Computed values

1. MgHg2Se2S (space group Cmc21), neutral Hg vacancy, Hg-rich: r2SCAN+rVV10 ΔM_tot 0.0 μB
2. Cs7GaAs2 (space group Immm): r²SCAN minimum plasma energy ħω_p over all directions 1.17 eV, maximum plasma frequency over all directions 2.02 eV, intraband plasma frequency for a-axis polarisation 1.40 eV, Drude plasma frequency for E ∥ b 1.17 eV, c-axis plasma energy ħω_p 2.02 eV, Fermi velocity (RMS average) 3.67 10⁵ m/s
3. scandium gold silicide (ScAuSi) (space group P-6m2, hexagonal): r²SCAN bulk modulus 125 GPa
4. Mg₂Ge₂As₃P (space group C2, monoclinic): HSE06 + spin-orbit coupling intrinsic thermopower at 900 K with a scattering rate proportional to the density of states -474 uV/K
5. delta′-strontium metasilicate, strontium vacancy (V_Sr), at (0.22, 0.1, 0.13) on a 4e lattice site: r2SCAN with HSE06 band edges (remark: further charges may be stable) trap level Et − Ev (2+/+) 0.32 eV, trap depth Ec − Et (2+/+) 6.18 eV, trap level Et − Ev (-/2-) 2.20 eV, trap depth Ec − Et (-/2-) 4.31 eV
6. Ga₂TeSe (space group P-6m2, hexagonal), ordering with P-6m2 symmetry, 0% of pairs unlike: r2SCAN+D3(BJ) volume per atom 27 Å³/atom
7. SrCu₆Sn₆ intermetallic (space group Immm, orthorhombic), 119Sn Mössbauer spectroscopy: r²SCAN average isomer shift relative to CaSnO₃ or SnO₂ 2.22 mm/s
8. lithium copper cobalt oxide (LiCuCo₃O₈) (space group C2/m, monoclinic): r2SCAN+U volume per atom 10 Å³/atom
9. amorphous 38.9Ta₂O₅-34.7WO₃-26.4GeO₂ (mol%): r2SCAN+rVV10 (remark: a learned potential made the glass) average Z*(Ge) 4.03 e, average Z*(O) -2.22 e, average Z*(Ta) 6.27 e, average Z*(W) 5.50 e
10. Y₂Au₂S₃O (space group Pm, monoclinic): HSE06 theoretical Eg 2.6 eV
11. ZrTiTe4Br4 (space group C2): r2SCAN+D3(BJ) lowest zone-centre optic mode frequency (negative when imaginary) 50.91 1/cm
12. lithium gadolinium chloride (LiGdCl₄) (space group I4₁/a, tetragonal): r²SCAN E(next same-spin CB) − E(lowest CB) 0.00 eV, energy offset to the CBM of the other spin channel 1.27 eV, effective hole mass 3.1 mₑ, effective hole mass for density of states calculations 6.0 mₑ, effective DOS Nv (T = 300 K) 3.7e+20 cm⁻³, valence-band separation Ev1 − Ev2 within the VBM spin channel 0.00 eV
13. dolomite calcium magnesium carbonate (space group R-3, rhombohedral): revPBE c33 98.6 GPa, c44 32.8 GPa, c66 57.3 GPa; vs experiment: C33 113 GPa (dolomite, 298 K), C44 39.8 GPa (ultrasonic)
14. silver indium selenide (space group R-3m, rhombohedral): LDA lowest zone-centre optic mode frequency (negative when imaginary) 67.41 1/cm
15. H2CoO2 (space group P-3m1), sheet, 4 layers: LDA density of electronic states g(E) within roughly 0.2 eV on either side of the Fermi level 0.879 states/eV per atom, spin polarization near EF -99.99 %, maximum local spin moment 2.525 μB
16. Zn3TeSe2 (space group Cc): r2SCAN+rVV10 and r2SCAN square of the largest thickness-shear coupling factor k 0.0 %, maximum e31,f 0.01 C/m2, energy-harvesting figure of merit FOM_max 0 GPa
17. ZrPtAl intermetallic (space group P-62c, hexagonal): r²SCAN bare plasma frequency ωpl 2.09 eV, rms Fermi velocity ⟨v_F²⟩^(1/2) 2.04 ×10⁵ m/s, electrical resistivity times electron MFP 27.1 ×10⁻¹⁶ Ω m², lowest plasma frequency ωp 1.20 eV, ωp,max 3.20 eV, product of resistivity and electron mean free path along the most favourable axis 12.9 ×10⁻¹⁶ Ω m²
18. Ag₃Ru(NH₃)₆(CN)₆·2H₂O (space group P-1, triclinic): HSE06 largest magnitude of the magnetisation integrated over one Ru-centred atomic sphere 0.72 μB
19. M'-yttrium tantalate: r²SCAN mean Y-site bond distance (CN = 8) 2.372 angstrom
20. Zn₁₇Al₂ intermetallic (space group R-3m, rhombohedral): r²SCAN zinc 3d density of states at the Fermi energy per eV per zinc atom 0.009, aluminum 3p density of states at the Fermi energy per eV per aluminum atom 0.30
21. SrAgZn₂ intermetallic (space group Pmn2₁, orthorhombic): r²SCAN interband contribution to ε2 at 0.5 eV 94, interband contribution to ε2 at 0.75 eV 46, interband contribution to ε2 at 1 eV 30, interband contribution to ε2 at 1.25 eV 20, interband contribution to ε2 at 1.5 eV 17, interband contribution to ε2 at 2 eV 11
22. ruthenium iridium fluoride (RuIrF₆) (space group P312, trigonal), T = 600 K: r²SCAN κL ∥ a (within one 100 nm grain) 2.9 W m-1 K-1, phonon thermal conductivity in the b direction inside one 100 nm grain 2.9 W m-1 K-1, intragrain lattice thermal conductivity along c for a grain size of 100 nm 4.7 W m-1 K-1
23. Nb₂CuSn intermetallic (space group P4/mmm, tetragonal): PBEsol density of electronic states g(E) within roughly 0.4 eV on either side of the Fermi level 0.487 states/eV per atom
24. In contact on Ga₂AsSb (110): r2SCAN with HSE06 band edges (remark: this method failed a lab check: a barrier's change between two contacts on one III–V crystal; this method failed a lab check: a barrier's change between two nitrides or other such compounds on Si or Ge) Schottky barrier height for electrons 0.33 eV, Schottky barrier height for holes 0.08 eV
25. yttrium indium phosphide (Y₃InP) (space group Pnma, orthorhombic): r2SCAN+rVV10 N(EF) 0.57 per eV per atom
26. thallium yttrium neptunium selenide (Tl₄Y₃NpSe₈) (space group R-3m, rhombohedral): HSE06 theoretical Eg 1.8 eV
27. barium magnesium copper phosphide (BaMgCu₂P₂) (space group P-3m1, trigonal), -1% (11-20) biaxial strain: r²SCAN density of electronic states g(E) within roughly 0.2 eV on either side of the Fermi level 0.076 states/eV per atom, strain energy 1.891 meV per atom, half-trace of the in-plane stress tensor (compression negative) -1.660 GPa
28. potassium zinc phosphide (KZn₄P₃) (space group R-3m, rhombohedral): r2SCAN shifted to the HSE06 gap RI at 589 nm (polarization ⊥ c) 3.67, c-axis refractive index at 589 nm 3.35
29. orthorhombic hexachloroethane: r2SCAN+rVV10 convex hull distance ΔE_hull 0.0 meV per atom, cohesive energy per atom 3.21 eV atom⁻¹, calculated density 2.26 g cm⁻³
30. IrCu5 (space group C2/m): r²SCAN elastic stiffness C11 222 GPa, elastic stiffness C12 177 GPa, elastic stiffness C13 150 GPa, elastic stiffness C22 284 GPa, elastic stiffness C23 118 GPa, elastic stiffness C33 306 GPa
31. AgAlSe2 (space group Pna21): HSE06 theoretical Eg 2.5 eV; vs experiment: AgAlSe2 (I-42d): band gap 2.5 eV
32. cesium tetrabromocadmate (space group Pnma, orthorhombic): r2SCAN+rVV10 F_vib including zero-point energy at 50 K 10 meV per atom, F_vib including zero-point energy at 100 K -2 meV per atom, F_vib including zero-point energy at 200 K -43 meV per atom, F_vib including zero-point energy at 298 K -96 meV per atom, F_vib including zero-point energy at 600 K -303 meV per atom, F_vib including zero-point energy at 1000 K -637 meV per atom